Calculated properties

Compound  Symmetry  Case  Functional  Remark  Result  lab value
Li2TaNbSe4  P-6m2  -  r²SCAN shifted to the HSE06 gap  -  refractive index in the long-wavelength limit 3.45; high-frequency dielectric constant ε<sub>∞</sub> 11.9; real part of the complex refractive index at 589 nm 4.46; long-wavelength refractive-index anisotropy 0.728; Δn(589 nm) 1.504; energy at which direct absorption first reaches 1 per micrometre 1.68 eV  -
trigonal BaMg<sub>2</sub>Bi<sub>2</sub>  P-3m1  Mg vacancy defect (Vac<sub>Mg</sub>)  r²SCAN+rVV10 with HSE06 band edges  further charges may be stable  (2+/-) CTL above the VBM 0.03 eV; (2+/-) CTL below the CBM 1.09 eV; (-/2-) CTL above the VBM 0.07 eV; (-/2-) CTL below the CBM 1.05 eV  -
tetragonal Tl<sub>2</sub>Pb<sub>4</sub>La<sub>4</sub>Ti<sub>5</sub>O<sub>21</sub>  P4/m  -  hybrid DFT (HSE06)  -  computed minimum vertical gap between the valence and conduction bands 2.52 eV  -
hexagonal Zr<sub>3</sub>AuC<sub>2</sub>  P6<sub>3</sub>/mmc  -  DFT (r2SCAN)  -  net spin moment μ<sub>S</sub> from a spin-orbit calculation 0.44 μB per formula unit  -
tetragonal ZnIn<sub>2</sub>GeN<sub>4</sub>  I-42m  temperature: 300, grain: 20  Boltzmann equation in PET-MAD, on a structure that the potential relaxed and DFT didn't  -  directionally averaged lattice contribution to the thermal conductivity at room temperature (MLFF + BTE) 43.09 W/mK; κ<sub>ph</sub> at room temperature along the most thermally conductive direction, from the BTE using a machine learning potential (MLP) 43.97 W/mK; lattice contribution to the thermal conductivity at room temperature, minimized over direction (Boltzmann equation, ML interatomic potential) 42.65 W/mK; MLIP-based Boltzmann-transport lattice thermal conductivity anisotropy (highest/lowest direction) at room temperature 1.03; orientation-averaged phonon thermal conductivity at room temperature excluding phonon-isotope scattering (BTE with MLIP force constants) 44.56 W/mK; average phonon linewidth as a percentage of frequency at room temperature from a BTE calculation with a machine learning potential (MLP) 0.78 %  -
ZrTa6Sn6  P6/mmm  -  DFT (r2SCAN)  -  unscreened Drude plasma energy 2.90 eV; minimum unscreened plasma energy over polarizations 2.51 eV; lowest-energy plasmon 17.59 eV; solar energy absorption of an opaque layer 45 %; visible light transmittance of a 10 nm film 23 %; spectral extent of optical hyperbolicity 0.00 eV  -
(NH3OH)2TiF6·2H2O  P21/c  -  r²SCAN+U+rVV10  -  hole mass along the b-axis 3.4 mₑ; valence-band hole effective mass at an angle of 12° to c 12 mₑ; m<sub>h</sub>* (12° from a*) 31 mₑ  -
tetragonal Ba<sub>2</sub>InGa<sub>3</sub>Sn<sub>4</sub>  P-4m2  -  DFT (r2SCAN)  -  (ρλ)_max (worst transport axis) 117 ×10⁻¹⁶ Ω m²  -
scheelite YNbO<sub>4</sub>  -  +1.6% biaxial strain in the (001) plane  AM05  -  computed band-gap energy 3.74 eV  unstrained YNbO4 (monoclinic fergusonite, C2/c): band gap 4.55 eV (powder, UV-vis diffuse reflectance)
cubic LaYRuCu  F-43m  -  DFT (r2SCAN)  -  imaginary part of the interband dielectric function at 0.5 eV 20; imaginary part of the interband dielectric function at 0.75 eV 36; imaginary part of the interband dielectric function at 1 eV 56; imaginary part of the interband dielectric function at 1.25 eV 24; imaginary part of the interband dielectric function at 1.5 eV 17; imaginary part of the interband dielectric function at 2 eV 20  -
TiMgGa  P63/mmc  -  WC  -  density of states N(E) averaged over approximately E<sub>F</sub> ± 0.4 eV 0.697 states/eV per atom  -
triclinic C<sub>14</sub>H<sub>15</sub>N<sub>3</sub>O<sub>3</sub>  P-1  -  r²SCAN+rVV10  -  avg. Bader charge (C) 0.26 e; avg. Bader charge (H) 0.21 e; avg. Bader charge (O) -1.24 e; avg. Bader charge (N) -1.02 e  -
orthorhombic Y<sub>2</sub>Ni<sub>2</sub>Si<sub>3</sub>  Cmcm  -  DFT (r2SCAN)  -  ΔE<sub>f</sub> -0.81 eV atom⁻¹  -
orthorhombic Pd<sub>4</sub>Au<sub>3</sub>In<sub>4</sub>  Immm  -  DFT (r2SCAN)  -  unscreened plasma frequency 5.32 eV; rms band velocity at the Fermi level 8.45 ×10⁵ m/s; ρ<sub>0</sub> × λ 15.4 ×10⁻¹⁶ Ω m²; smallest principal plasma frequency 4.80 eV; max. plasma freq. 6.05 eV; resistivity–mean free path product along the best axis 12.3 ×10⁻¹⁶ Ω m²  -
tetragonal In<sub>2</sub>GaAlAs<sub>4</sub>  I-42m  on the lattice of In2GaAlSb4  B1WC  doubtful: the k-mesh, or the interpolation on it, may be too coarse  computed E<sub>g</sub> (direct) 0.293 eV  -
F-43m GaAs(100) on P-4m2 Ga2AsP(001) [zincblende (100)], fit 4  -  -  r²SCAN+rVV10  not checked against measurements  VBO (GaAs − Ga<sub>2</sub>AsP) 0.17 eV; CBO (GaAs − Ga<sub>2</sub>AsP) -0.30 eV  -
trigonal MgZnO<sub>2</sub>  P3m1  -  PBEsol+D3  -  relative energy vs. the Cm polymorph -1.92 meV/atom  -
orthorhombic KNa<sub>2</sub>BS<sub>3</sub>  Pmmn  -  r²SCAN+rVV10  -  energy offset between the first and second valence bands 0.05 eV  -
Heusler Pd<sub>2</sub>MnSb  Fm-3m  -  DFT (r2SCAN)  -  ΔE<sub>f</sub> -0.45 eV atom⁻¹  -
tetragonal Zn<sub>2</sub>SnGeAs<sub>4</sub>  I-4  -  hybrid DFT (HSE06)  -  electron band mass 0.05 mₑ  -
tetragonal Rb<sub>2</sub>SnBr<sub>2</sub>F<sub>4</sub>  I4/mmm  -  hybrid DFT (HSE06)  -  computed band-gap energy 4.93 eV  -
tetragonal RuPtAl<sub>2</sub>  P4/mmm  Au substituting for Pt (Au<sub>Pt</sub>), 1 in 8  DFT (PBEsol)  -  energy of substitution 1.60 eV  -
orthorhombic K<sub>3</sub>Au<sub>5</sub>Pb  Imma  -  DFT (r2SCAN)  -  mean atomic volume 26.5 Å³ per atom  -
tetragonal Hf<sub>4</sub>Cu<sub>3</sub>  I4/mmm  -  SOGGA  -  ΔE<sub>f</sub> -0.15 eV atom⁻¹  -